- Li₂TiV₃O₈ (R-3m, no. 166): r²SCAN+U ε2^inter(3 eV) 0.25, ε2^inter(5 eV) 3.3
- Ac3Si2S8I (C2/c), S on I's site: r²SCAN+rVV10 with HSE06 band edges emission FWHM at 300 K for electron capture in charge state 0 0.66 eV
- LaNi₂P₂ (I4/mmm, no. 139): WC computed VBM–CBM gap 0.00 eV; vs experiment: band gap 0 eV (a metal, no gap)
- Cu₂CdGeSe₃S (Cm, no. 8): r2SCAN meta-GGA frequency ω of the strongest infrared-active mode 337 cm-1, integrated IR intensity (strongest peak) 293 km/mol, total IR intensity 1300 km/mol, frequency of the highest polar LO mode 349 cm-1
- Ti₄CuO₂ (P-3m1, no. 164): r2SCAN meta-GGA calculated density 5.60 g/cm3, formation energy with respect to competing phases 133 meV atom⁻¹, cohesive energy per atom 5.62 eV atom⁻¹, Fermi-level density of states 0.61 per eV per atom
- Mg2Cu3In3 (P63/mcm): r2SCAN meta-GGA bulk resistivity times mean free path along the axis where the product is largest 13.9 ×10⁻¹⁶ Ω m²
- YbPb (P4/mmm, no. 123): r2SCAN meta-GGA bulk modulus B0 46 GPa
- gamma′-trinickel aluminide, +1% uniaxial strain along [001]: revTPSS average DOS within approximately ±0.2 eV of the Fermi level 0.718 states/eV per atom, average Fermi velocity 2.699 10⁵ m/s, DOS spin polarization near EF -55.92 %, maximum site-projected spin moment 0.293 Bohr magnetons; vs experiment: unstrained Ni3Al (cubic Cu3Au type (L1_2), Pm-3m): ordered moment 0.075 μB (for Ni, magnetisation)
- Cu₂CdHfS₄ (I-4, no. 82): HSE06 hybrid DFT computed Eg^dir 2.79 eV, computed band gap including spin-orbit coupling 2.44 eV
- La2Rh3PtSn4 (P-4m2): r2SCAN meta-GGA ΔEf -0.83 eV atom⁻¹
- ScRhInAl₄ (P4/mmm, no. 123): r2SCAN meta-GGA stiffness coefficient c11 210 GPa, stiffness coefficient c12 44.7 GPa, stiffness coefficient c13 59.4 GPa, stiffness coefficient c33 195 GPa, stiffness coefficient c44 58.7 GPa, stiffness coefficient c66 50.3 GPa
- Rb₃CeSc₃Se₈ (R-3m, no. 166): r²SCAN+rVV10 hole eff. mass (ab plane) 0.69 m_e, hole eff. mass (c direction) 19 m_e
- Ga4VO8 (C2/m): r²SCAN+U stiffness coefficient c46 -7.2 GPa
- Sr₂GaNbO₆ (I4/m, no. 87), Fe substitutional on Nb: r²SCAN with HSE06 band edges (remark: further charges may be stable) zero-phonon transition energy for electron capture by the q = -1 defect 2.77 eV, lattice reorganization energy λ (e⁻ capture, initial q = -1) 1.11 eV, average vibrational quantum for electron capture by a centre of charge -1 75 meV, lower limit on the Huang–Rhys factor for electron capture by a center of charge -1 14.9, classical electron capture barrier for charge state -1 0.62 eV, vertical emission energy for radiative electron capture by the -1 state 1.66 eV
- BaAg₂GeSe₄ (I222, no. 23), K substitutional on Ba, in the growth that favours it most: r²SCAN+rVV10 with HSE06 band edges (remark: Its formation energy is below zero at every Fermi level, so either the crystal takes up this defect in bulk, or a competing phase that would limit it isn't listed) formation energy with the Fermi level at midgap -0.86 eV
- LiBr₃ (R-3m, no. 166): r²SCAN+rVV10 electron effective mass mn* (density of states) 0.88 m_e, conduction band effective density of states Nc at 300 K 2.1e+19 cm⁻³, energy separation to the next conduction band 3.83 eV, mh* 1.9 m_e, density-of-states mass md* for holes 5.4 m_e, Nv at 300 K 3.1e+20 cm⁻³
- Zr2IrAl3 (R-3m): r2SCAN meta-GGA DOS(EF) (with SOC) 0.50 per eV per atom, SOC-corrected cohesive energy 5.55 eV atom⁻¹
- Y₉Mg₃C₂ (P-3m1, no. 164): r2SCAN meta-GGA on-site magnetic moment m_C -0.04 Bohr magnetons
- ordered Ba₀.₅Ca₀.₅CO₃ (P321, no. 150), conduction electrons: HSE06 + spin-orbit coupling Seebeck coefficient α for a doping density of 1e+18/cm³ at 900 K -634 uV/K, Seebeck coefficient α for a doping density of 1e+19/cm³ at 900 K -436 uV/K, Seebeck coefficient α for a doping density of 1e+20/cm³ at 900 K -242 uV/K, Seebeck coefficient α for a doping density of 1e+21/cm³ at 900 K -71 uV/K
- Ca₂Sn₂Bi₃ (C2/m, no. 12): r²SCAN+rVV10 stiffness coefficient c46 -1.7 GPa
- Mg2RhZn6 (P42/mnm): r2SCAN meta-GGA ħω_p 5.91 eV, √⟨v_F²⟩ 8.81 ×10⁵ m/s, ρλ 13.0 ×10⁻¹⁶ Ω m², minimum plasma frequency 5.62 eV, ħω_p (max) 6.45 eV, ρ × λ (best axis) 11.3 ×10⁻¹⁶ Ω m²
- HgGa2Se3S (P1): r²SCAN+rVV10 stiffness coefficient c11 60.6 GPa, stiffness coefficient c12 28.6 GPa, stiffness coefficient c13 36.3 GPa, stiffness coefficient c22 60.4 GPa, stiffness coefficient c23 36.3 GPa, stiffness coefficient c33 60.8 GPa
- ScNi₅P (P4/mmm, no. 123): r2SCAN meta-GGA shear modulus μ 75.7 GPa, Young's modulus E 199 GPa, Poisson ratio 0.32, calculated density 7.28 g/cm3, inverse volume compressibility 179 GPa, universal elastic anisotropy index 0.19
- La₂YCBi (P4/mmm, no. 123): r²SCAN+rVV10 unscreened Drude ħω_p 4.21 eV, minimum Drude plasma frequency over polarization directions 4.13 eV, solar absorptivity of the opaque material 53 %, visible transmittance T_vis at a film thickness of 10 nm 54 %, bandwidth of hyperbolic dispersion 0.00 eV